| formula | symmetry | case | theory | result | observed |
|---|---|---|---|---|---|
| SnBe$_2$GeAs$_4$ | #82 | +2% biaxial strain parallel to (001) | RS-DDH | calculated direct band gap 1.359 eV | - |
| ferroelectric NbLiO$_3$ | #161 | - | DD-r²SCANH | calculated direct band gap 5.788 eV | smallest direct gap 4.3 eV (single crystal, 298 K, direct transition) |
| RbGeH3 | R3m | on the lattice of CsGeH3 | QSGW | calculated direct band gap 3.973 eV | - |
| cubic BAs | F-43m | +0.8% uniaxial strain along [110] | HSE06 | calculated direct band gap 4.046 eV; E$_{strain}$ 0.861 meV per atom; uniaxial stress σ (positive in tension) 2.567 GPa | unstrained BAs (zinc blende, F-43m): smallest direct gap 4.12 eV (300 K, spectroscopic ellipsometry) |